First-principles data

In the lab, Ga2O3 (C2/m) shows a Young's modulus of 209.3 GPa (single crystal, resonant ultrasound spectroscopy). In the lab, Ga2O3 (α, R-3c) shows a density of 6.48 g/cm³ (293 K). In the lab, Ga2O3 (β, C2/m) shows a shear modulus of 88 GPa (single crystal), a Poisson's ratio of 0.295 (single crystal) and a bulk modulus of 202 GPa. With r²SCAN, we obtain for bixbyite Ga2O3 a rigidity modulus of 95.2 GPa, a Young's modulus E of 249 GPa, a ν of 0.31, a density of 6.26 g/cc, a bulk modulus under hydrostatic loading of 213 GPa and an A^U of 0.13.

Calculations on Sc2GeO5 (space group C2/c) with r²SCAN yield a K/μ of 2.22, a longitudinal elastic wave velocity (vl) of 7.14 km s⁻¹, a transverse wave speed cT of 3.79 km s⁻¹, a Debye-averaged speed of sound of 4.23 km s⁻¹, a T_Debye of 544 K and a glass limit of κ_lat of 1.5 W/m·K.

Calculations on NdAuSb (space group P63/mmc) with r²SCAN yield an incompressibility of 76 GPa.

Calculations on YScGa2N4 (space group P4/mmm) with PET-OMat-S (machine-learned potential) yield a minimum optical phonon frequency ω_min at the Γ point (imaginary modes negative) of -187.7 cm^-1.

Calculations on Co2C (space group Pnnm) (+2.4% uniaxial strain along [100], other dimensions held) with r²SCAN yield a ⟨dNN⟩ of 1.889 angstrom, a shortest C–X distance (X in the first shell) of 1.889 angstrom and a longest center-to-vertex distance in the C coordination polyhedron of 1.902 angstrom.

With r2SCAN+rVV10 shifted to the HSE06 gap, we obtain for SrAu2GeS4 (space group I222) a refractive index at 589 nm for light polarized along a of 2.82, a RI at 589 nm (along b) of 2.64 and a c-axis refractive index at 589 nm of 2.77.

With HSE, we obtain for ordered PbSe0.25Te0.75 (space group Cmmm) a minimum optical phonon frequency ω_min at the Γ point (imaginary modes negative) of -28.56 cm^-1.

Calculations on Sc5TiIr6 (space group Immm) with r²SCAN yield a density of electronic states at εF of 0.59 per eV per atom.

With r2SCAN+U, we obtain for GaVF4 (space group C2/c) a Curie point temperature of 12 K, a T_MFA of 29 K, a Weiss constant θ of 29 K and an energy width of the spin-wave spectrum of 14 meV.

With rev-vdW-DF2, we obtain for the (100) surface of TaPd2Cu (space group I4/mmm) (3.8 Å film) a surface formation energy of 2.31 J/m².

With r²SCAN, we obtain for Ag7In4Ga (space group C2/m) a Vzz at the Ga nucleus of 10.3 ×10²¹ V/m², an EFG asymmetry (Ga) of 0.07, a Ga quadrupolar coupling constant CQ (absolute value) of 42.8 MHz and a highest pure quadrupole resonance frequency of gallium of 21.4 MHz.

With r2SCAN+rVV10 with HSE06 band edges, we obtain for interstitial H (H_i) in Ga2TeSe4 (space group I4/m) (at the allowed chemical potentials that minimize its formation energy) a formation energy (charge +1, Fermi level at VBM) of 0.36 eV, a formation energy (charge 0, Fermi level at VBM) of 1.70 eV and a formation energy (charge -1, Fermi level at VBM) of 3.10 eV.

With PBEsol+SOC, we obtain for Sc3Co (space group P63/mmc) (cell parameters taken from Sc3Sn) a theoretical E_gap of 0.00 eV.

Calculations on amorphous Y0.6Mg0.4O1.3 deposited on 4H-SiC with r2SCAN with hybrid band edges (remark: a learned potential made the glass) yield a valence band offset of 4H-SiC with respect to Y0.6Mg0.4O1.3 of 2.368 eV.

Calculations on Sr6InCr(BO3)6 (space group R-3) with r2SCAN+U yield a V/N of 12.0 Å^3/atom.

Calculations on Y3RuRh2 (space group Cmmm) with r²SCAN yield a perceptual lightness L* of 72, a CIE 1976 a* coordinate of 2, a CIELAB b* of 9 and a chroma (C*ab) of 9.

With r2SCAN+rVV10, we obtain for KAuSe2 (space group P4/mbm) (at 600 K) a median phonon MFP for thermal transport of 8.5 nm, a median phonon group velocity (heat-carrying modes) of 1.8 km s⁻¹ and a median lifetime of the phonons responsible for heat conduction of 4.2 ps.

Calculations on the Y–Ti complex (Y_Al–Ti_Al) in AlN with r²SCAN yield an Eb for Ti_Al^+ + Y_Al^0 -> (Ti_Al-Y_Al)^+ (positive means attraction) of 0.13 eV, an Eb for Ti_Al^0 + Y_Al^0 -> (Ti_Al-Y_Al)^0 (positive means attraction) of 0.19 eV and an Eb for Ti_Al^- + Y_Al^0 -> (Ti_Al-Y_Al)^- (positive means attraction) of 0.29 eV.

Calculations on Th2AlH4 (space group I4/mcm) with r²SCAN yield a V/N of 13.6 Å^3/atom.

Calculations on F-43m TbNiSb(110)/I-42d CuGaSe2(110) with r2SCAN+rVV10 with HSE06 band edges (remark: 4f levels left out) yield a valence band offset of TbNiSb with respect to CuGaSe2 of 0.525 eV and a conduction band offset of TbNiSb with respect to CuGaSe2 of -0.392 eV.

Calculations on Y2Ni4AuAs3 (space group P-4m2) with r²SCAN yield a perceptual lightness L* of 74, a CIE 1976 a* coordinate of -2, a CIELAB b* of 1 and a chroma (C*ab) of 2.

Calculations on the (100) surface of YbNi2B2C (space group I4/mmm) (3.5 Å film) with HSE yield a density of states N(E) averaged over approximately EF ± 0.2 eV of 0.335 states/eV per atom.

With r²SCAN, we obtain for CdS(0001) contacted by Tl an interface energy of 0.16 J/m².

With r²SCAN, we obtain for ErPd2Si2 (space group I4/mmm) (remark: 4f levels left out) a theoretical E_gap of 0.00 eV.

With PBEsol0, we obtain for BaCaAuAs (space group F-43m) a theoretical E_gap of 1.29 eV.

With r²SCAN, we obtain for Ca2Pd12P7 (space group P-3) a rigidity modulus of 33.7 GPa, a Young's modulus E of 93.8 GPa, a ν of 0.39, a density of 7.98 g/cc, a bulk modulus under hydrostatic loading of 139 GPa and an A^U of 0.33.

With GGA-PBEsol, we obtain for a Ni substitutional on Mn (Ni_Mn) in BaMnF4 (space group Cmc21) (1 out of 4) (remark: not the ground state; doubtful) a theoretical widest gap in the density of states around EF of 1.589 eV.

Calculations on neutral interstitial C (C_i) in Hf3Co4Ge4 (space group Immm) (calculated in a cell of 33 atoms) with HISS yield a density of states N(E) averaged over approximately EF ± 0.4 eV of 0.317 states/eV per atom.

With r2SCAN+rVV10, we obtain for K8Pr6Se3S12 (space group P2) (remark: 4f levels left out) a theoretical Kane energy at the minimum direct band gap of 0.31 eV.

With r2SCAN+rVV10, we obtain for Im-3m Li(100) on C2/m MgV2O6(10-1) (remark: this method failed a lab check: work of separation) a work of separation (WoS) of 2.85 J/m².

With r²SCAN, we obtain for tetragonal double perovskite Ba2HoTaO6 an electron Fröhlich parameter αe of 2.74, an electron polaron binding energy of 182 meV, an electron polaron mass of 1.4 m₀ and an average longitudinal optical (LO) phonon energy of 64 meV.

Calculations on NaLiU2S5 (space group I4/m) with r²SCAN yield an unsigned on-site spin magnetic moment (U, w/ SOC) of 1.73 μB.